formula, space group, case, method, remark, result, experiment
Al4SiC4, Pnma, -, r2SCAN, -, elastic shear modulus 135 GPa; Young's modulus E 324 GPa, -
Ca₄In₂O, "I4₁/amd, tetragonal", -, r2SCAN, -, stiffness matrix element C11 91.9 GPa; stiffness matrix element C12 22.8 GPa; stiffness matrix element C13 31.4 GPa; stiffness matrix element C33 83.4 GPa; stiffness matrix element C44 45.9 GPa; stiffness matrix element C66 43.0 GPa, -
Ce3CuGeS7, P63, at 600 K, r2SCAN, -, cubic anharmonic force as a percentage of the harmonic force at classical thermal displacements 26; four-phonon scattering as a percentage of all scattering of heat-carrying phonons 8; percent of lattice heat conduction due to interband phonon tunneling 17, -
film of Ir₃Si₄(100) [Pnma] on La₂O₃(01-11) [P-3m1], -, -, r2SCAN+rVV10 with HSE06 band edges, this method failed a lab check: a barrier's change between two metals on one substrate, Schottky barrier height for electrons 1.52 eV; Schottky barrier height for holes 3.75 eV, -
InB₅O₈(OH)₂, "C2, monoclinic", -, r2SCAN, signs depend on the cell's orientation, piezoelectric constant e14 -0.02 C/m²; piezoelectric constant e16 -0.15 C/m²; piezoelectric constant e21 -0.56 C/m²; piezoelectric constant e22 -1.19 C/m²; piezoelectric constant e23 -0.27 C/m²; piezoelectric constant e25 -0.16 C/m², -
KCdScBr₆, "P-31c, trigonal", -, r2SCAN+rVV10, -, nearest-neighbour bond length d(Sc–Br) 2.66 Å; nearest-neighbour bond length d(Cd–Br) 2.77 Å; nearest-neighbour bond length d(K–Br) 3.22 Å, -
La₃SbO₃, "C2/m, monoclinic", at 300 K, r2SCAN, -, upper cut-off frequency enclosing 50% of the integrated spectral thermal conductivity κ(ω) 46 1/cm; upper cut-off frequency enclosing 90% of the integrated spectral thermal conductivity κ(ω) 120 1/cm, -
V₃B₂, "P4/mbm, tetragonal", +1.6% biaxial strain in the (001) plane, SevenNet-l3i5 (machine-learned potential), -, "strain energy per atom 6.751 meV/atom; average in-plane normal stress (+ tensile, − compressive) 6.782 GPa", -
UCoAl, "P-62m, hexagonal", -, r2SCAN, -, bare Drude plasma energy 2.60 eV; lowest unscreened intraband plasma energy over electric-field directions 2.01 eV; energy of the lowest plasmon mode 16.19 eV; solar absorptance α_s (opaque) 41 %; visible light transmittance of a 10 nm film 17 %; bandwidth of hyperbolic dispersion 0.00 eV, -
ZnGeSiO₅, "P2₁, monoclinic", -, r2SCAN+rVV10, -, volume 13.3 Å3/atom, -
C₄Cl₆, "C2/m, monoclinic", -, rVV10, -, volume 23.8 Å3/atom, -
TiF₄ (titanium(IV) fluoride), "Pnma, orthorhombic", "Ta_Ti center, site 4c at 0.07 0.25 0.14, in the growth that favours it most", r2SCAN+rVV10 with HSE06 band edges, "further charges may be stable; Its formation energy is below zero at every Fermi level, so either the crystal takes up this defect in bulk, or a competing phase that would limit it isn't listed", "formation energy (charge +1, Fermi level at VBM) -5.00 eV; formation energy (charge 0, Fermi level at VBM) -0.19 eV", -
SnF₄ (stannic fluoride), "I4/mmm, tetragonal", "Va_Sn (q = 0) center, Sn-rich", r2SCAN+rVV10, -, total magnetic moment change ΔM 0.0 Bohr magnetons, -
MgTlO₆Br, "P312, trigonal", on the lattice of MgTlO6I, HSE06, -, wavenumber of the lowest-lying optical phonon at the Brillouin zone centre (negative if imaginary) 86.10 1/cm, -
Ag₂RuF₆, "C2/m, monoclinic", -, r2SCAN, -, computed energy band gap 0.65 eV, -
Ti₂Fe₂Ir₂InGa, "P-4m2, tetragonal", -, r2SCAN, -, "resistivity × MFP, worst axis 26.7 ×10⁻¹⁶ Ω m²", -
Mg14ZnVO16, P4/mmm, -, r2SCAN+U shifted to the HSE06 gap, -, n_o(589 nm) 1.77; refractive index along the c axis at 589 nm 1.78, -
Cd₄Hg₃S₆Se, "R3m, rhombohedral", -, HISS+SOC, -, volume 25.5 Å3/atom, -
Nb2Ge, I4/mcm, -, r2SCAN, -, DOS at E_F 0.62 per eV per atom, -
PtSe₂(0001) [P-3m1] on Au(111) [Fm-3m], -, -, r2SCAN+rVV10, -, ideal work of separation 0.95 J m⁻²; shortest nearest-neighbor distance across the interface 2.63 Å; ΔΦ (PtSe₂ relative to Au) -0.24 eV, -
LaV3O9, P21/m, "Cr on V's site, site 4f at 0.44 0.57 0.3", r2SCAN with HSE06 band edges, -, 300 K emission peak width (FWHM) for capture of a CBM electron by the +1 charge state 0.63 eV, -
MnFe₂I₆Br₂, "P-3, trigonal", -, r2SCAN+U+rVV10, -, ⟨q_Bader⟩(Mn) 1.21 e; ⟨q_Bader⟩(Fe) 1.22 e; ⟨q_Bader⟩(I) -0.45 e; ⟨q_Bader⟩(Br) -0.47 e, -
Si(NH₃)₂F₄·2NH₃, "Cmce, orthorhombic", -, r2SCAN+rVV10, -, stiffness matrix element C11 42.0 GPa; stiffness matrix element C12 25.3 GPa; stiffness matrix element C13 12.6 GPa; stiffness matrix element C22 33.0 GPa; stiffness matrix element C23 14.3 GPa; stiffness matrix element C33 23.8 GPa, -
a-(Ta₂O₅)₀.₄₃₉(MgO)₀.₅₆₁, -, -, r2SCAN+rVV10, a learned potential made the glass, density (d) 6.868 g/cc; elastic modulus 106.638 GPa; average cation coordination 5.585; average nearest-neighbor bond length 2.007 Å; ΔE_form -3.040 eV/atom, -
In₂Ti₅N₃(01-12) surface, "R-3m, rhombohedral", "top layer In, then Ti, Ti, N and TiN", r2SCAN, -, vacuum work function 3.66 eV, -
K2PdC2, P-3m1, -, evGW@r2SCAN, -, computed minimum vertical band gap 2.684 eV, "smallest direct gap = 2.55 eV (powder, diffuse reflectance)"
Fe₄Ge₃O₁₂, "P1, triclinic", -, r2SCAN+U, -, "E(trial's own order) − E(lowest order found, collinear or not) 25.4 meV per magnetic atom; energy gain of noncollinear order at fixed geometry 0.0 meV per magnetic atom; energy lowering from the most stable collinear to a non-collinear spin structure 0.0 meV per magnetic atom; noncoplanar energy gain ΔE vs. the lowest collinear or coplanar spin arrangement 0.0 meV per magnetic atom; energy gain of the most stable spin configuration, collinear or otherwise, over ferromagnetic alignment 166 meV per magnetic atom; magnetisation with non-collinear order allowed 0.00 T", -
MgHf₄N₅(100) surface, "I4/m, tetragonal", -, r2SCAN, -, γ_surf 2.04 J m⁻², -
SmCuPb, "P6₃mc, hexagonal", holes in the valence band, HSE06, -, thermopower at 600 K for a doping level of 1e+18 cm⁻³ -22 μV K⁻¹; thermopower at 600 K for a doping level of 1e+19 cm⁻³ -22 μV K⁻¹; thermopower at 600 K for a doping level of 1e+20 cm⁻³ -20 μV K⁻¹; thermopower at 600 K for a doping level of 1e+21 cm⁻³ 8 μV K⁻¹, -
PtS₂ (platinum disulphide), "R-3m, rhombohedral", -, HSE06 + SOC, -, "intrinsic S_aa(900 K) -415 μV K⁻¹; S_c (undoped, 900 K) -534 μV K⁻¹", -
CaY₂GeO₆, "R-3, rhombohedral", -, r2SCAN, -, formation energy from the elements -3.10 eV/atom, -
Th₂Os(0001) surface, "P-3m1, trigonal", -, r2SCAN+rVV10, -, γ_surf 0.65 J m⁻², -